Task: estimate the hybrid DFT (HSE06) result for Ba4SiGeTe4Se4 (Pm).
Answer: calculated band gap 1.66 eV

Q: What does r2SCAN+rVV10 give for Tl2ZnTe2 (P4_2/mcm)?
A: The calculated band gap is 0.70 eV.

In experiments on BaGa2GeSe6 (alloy, R3), the band gap is 2.22 eV.
Task: estimate the GW (G0W0 from r2SCAN) result for BGGSe (P1).
Answer: calculated band gap 3.20 eV

Q: What does DD-RSH-CAM+SOC give for C4O2Se4 (P2_1/c) (under 6 GPa pressure)?
A: The calculated band gap is 3.56 eV.

Experiment gives N2 (Pa-3) an optical gap of 8.5 eV (film, 6 K, VUV absorption).
Q: What does QSGW give for nitrogen (P-1) (under 2 GPa pressure)?
A: The calculated band gap is 13.39 eV.

Task: estimate the DD-RSH-CAM result for MgHgO2 (R-3m) (-1.2% uniaxial strain along [0001]).
Answer: calculated band gap 4.16 eV

Q: What does hybrid DFT (HSE06) give for Sr3Al3TaSi2O14 (P321)?
A: The calculated band gap is 6.41 eV.

Q: What does hybrid DFT (HSE06) give for PtZnGe (P4/nmm)?
A: The calculated band gap is 0.00 eV.

Q: What does hybrid DFT (HSE06) give for HfCu (Pmma)?
A: The calculated band gap is 0.00 eV.

Task: estimate the hybrid DFT (HSE06) result for NaCaPaS4 (Imma).
Answer: calculated band gap 2.87 eV

Task: estimate the LDA (VWN) result for ordered Ag2Te0.5Se0.5 (P4mm).
Answer: calculated band gap 0.24 eV

Measurements on Al0.75Ga0.25N (alloy, wurtzite, P63mc) find a band gap of 5.25 eV (film, 300 K, deep-UV photoluminescence).
Task: estimate the hybrid DFT (HSE06) result for GaAl3N4 (Cm).
Answer: calculated band gap 4.89 eV